First-principles data

Calculations on orthorhombic In$_{2}$Ba$_{2}$O$_{5}$ (Ima2) (under uniaxial strain of -1% in the [010] direction) with DFT-HSE06 yield a theoretical band gap E$_{g}$ of 2.18 eV. In the lab, In2Ba2O5 (Ima2) shows an optical gap of 2.94 eV (at an unstated temperature, by diffuse reflectance spectroscopy, on a polycrystal).
Calculations on tetragonal ZnTi$_{4}$ (I4/mmm) (-2.4% biaxial strain parallel to (100)) with optB86b-vdW yield a theoretical band gap E$_{g}$ of 0.00 eV.
With DFT-r2SCAN, we obtain for monoclinic RhFeS$_{4}$ (P2$_{1}$/c) a theoretical band gap E$_{g}$ of 0.00 eV.
Calculations on triclinic CF$_{5}$NS$_{2}$ (P$\bar{1}$) with CAM-B3LYP yield a theoretical band gap E$_{g}$ of 7.77 eV.
Calculations on monoclinic C$_{11}$H$_{10}$N$_{2}$O$_{2}$ (Cc) with DFT-HSE06 yield a theoretical band gap E$_{g}$ of 4.18 eV.
Calculations on trigonal OsAlCoO$_{6}$ (P$\bar{3}$1c) with DFT-HSE06 yield a theoretical band gap E$_{g}$ of 0.18 eV.
With r2SCAN+rVV10, we obtain for GeBiSbTe4 (Cm) a theoretical band gap E$_{g}$ of 0.38 eV. As measured, GeBiSbTe4 (trigonal, R-3m) has a band gap of 0.2 eV.
Calculations on the rhombohedral CuPt$_{3}$ (10$\bar{1}$0) surface (R$\bar{3}$m) (3.9-Å-thick slab) with DFT-HSE06 yield a theoretical band gap E$_{g}$ of 0.00 eV.
Calculations on rhombohedral Np$_{3}$Tl$_{2}$LiO$_{12}$ (R$\bar{3}$m) with DFT-HSE06 yield a theoretical band gap E$_{g}$ of 2.60 eV.
With DFT-PBEsol, we obtain for orthorhombic Al$_{4}$AsP$_{3}$ (Pmm2) a theoretical band gap E$_{g}$ of 1.22 eV.
Calculations on orthorhombic Fe$_{2}$BaOS$_{2}$ (Pmmn) with DFT-HSE06 yield a theoretical band gap E$_{g}$ of 2.49 eV.
With PBEsol+DMFT, we obtain for trigonal Ti$_{3}$Se$_{4}$Te$_{2}$ (P3m1) (at a pressure of 3 GPa) a theoretical band gap E$_{g}$ of 0.00 eV.